DFT results

According to r2SCAN, ScW3Re2B4 in P42/mmc has a density of 14.57 g/cc, a cohesive energy of the solid of 7.19 eV per atom and a Fermi-level density of states of 0.47 per eV per atom. According to r2SCAN+rVV10, the (021) surface of BeInF3 in Pca21 (remark: perhaps lowered by a distortion) has a surface formation energy of 0.26 J m⁻². At the r2SCAN+rVV10 level, Na2RuONBr5 in Pmn21 shows a cell volume per atom of 25.6 Å^3/atom. At the r2SCAN level, calcium aluminum silicide (CaAlSi) in P63/mmc shows a density of 2.38 g/cc, a cohesive energy of the solid of 3.89 eV per atom and a Fermi-level density of states of 0.352 per eV per atom. Measurements on YCu5 (P6/mmm) find a volume of 14.76 Å³/atom (diffraction). According to AM05, CaCu5-type YCu5 in P6/mmm has a cell volume per atom of 14.3 Å^3/atom. At the r2SCAN level, intermetallic ReFe4Ir in Cmmm shows a maximum magnetic moment on an individual atom of 2.82 Bohr magnetons, a magnetization of 0.00 T, a spin polarization ratio at the Fermi energy (absolute value) of 0.0 % and an E(lowest non-FM order) − E(FM) of -7 meV per magnetic atom. At the r2SCANh level, TlLaOS2 in P4/nmm shows a theoretical band-gap energy of 2.08 eV. According to PBEsol, magnesium zinc selenide (MgZnSe2) in P3m1 (-1% (0001) biaxial strain) has an a-axis length of 4.040 Å, a lattice constant c of 6.759 Å, a density of 4.304 g/cc, an average distance from each atom to its closest neighbor of 2.464 Å, a smallest first-neighbour distance of magnesium of 2.517 Å and a maximum first-shell bond length around magnesium of 2.578 Å. At the r2SCAN+rVV10 level, MgAl2Cl8 in C2/c shows a magnetic moment per atom of 0.00 Bohr magnetons per atom. According to r2SCAN, WO(PO4) in Pnma has a formation energy of -2.30 eV per atom. At the r2SCAN level, lutetium uranium oxide (LuUO4) in Fddd shows a density of 10.55 g/cc and a cohesive energy of the solid of 7.28 eV per atom. According to r2SCAN, NiCu2Au in P4/mmm has a density of 12.50 g/cc, an energy relative to competing phases of 61 meV/atom, a cohesive energy of the solid of 3.94 eV per atom and a Fermi-level density of states of 0.45 per eV per atom.